Computed values

According to revPBE, cubic NdB$_6$ [Pm$\bar{3}$m, No. 221] has a formation energy of -0.5 eV per atom. When it is measured, the formation enthalpy is -327 kJ/mol (at 298 K). According to DFT-HSE06, EuPo [Fm-3m] has a computed energy band gap of 0.8 eV. At the r²SCAN+rVV10 level, monoclinic Zn$_3$TeSe$_2$ [Cc, No. 9] shows a rate of change of the band gap with pressure of 70.3 meV/GPa, a computed band gap volume deformation potential of -4.35 eV, a computed logarithmic volume derivative of the minimum direct bandgap of -4.35 eV and an inverse volume compressibility of 61.8 GPa. At the DFT-r2SCAN level, beta-V$_2$N shows a total magnetic moment per atom of 0.0 μ_B/atom. At the DFT-r2SCAN level, tetragonal Co$_4$NiRhIr$_2$ [P4/mmm, No. 123] shows a magnitude of m$_s$(Co) with SOC of 2.20 μB, a magnitude of m$_s$(Ni) with SOC of 0.86 μB, a magnitude of m$_s$(Rh) with SOC of 0.84 μB, a magnitude of m$_s$(Ir) with SOC of 0.85 μB and a net spin magnetisation including spin-orbit coupling of 11.72 μB per formula unit. At the DFT-r2SCAN level, MnPd5Sb [P4/mmm] shows a Mn 3d PDOS at E$_F$ (states/eV/Mn atom) of 0.15, a Pd 4d PDOS at E$_F$ (states/eV/Pd atom) of 0.15, a Sb 5s PDOS at E$_F$ (states/eV/Sb atom) of 0.051 and a Sb 5p PDOS at E$_F$ (states/eV/Sb atom) of 0.34. According to DFT-r2SCAN, monoclinic Li$_2$TbSbSe$_4$ [P2/m, No. 10] has a cell volume per atom of 23 Å³ per atom. At the r²SCAN+rVV10 level, rhombohedral Y$_2$GeBr$_2$ [R$\bar{3}$m, No. 166] shows a Pugh ratio (K/G) of 1.63, a longitudinal wave speed c$_L$ of 3.36 km/s, a transverse speed of sound of 1.95 km/s, a mean sound speed of 2.17 km/s, a Θ$_D$ of 211 K and a minimal lattice thermal conductivity (k$_{min}$) of 0.43 W/m·K.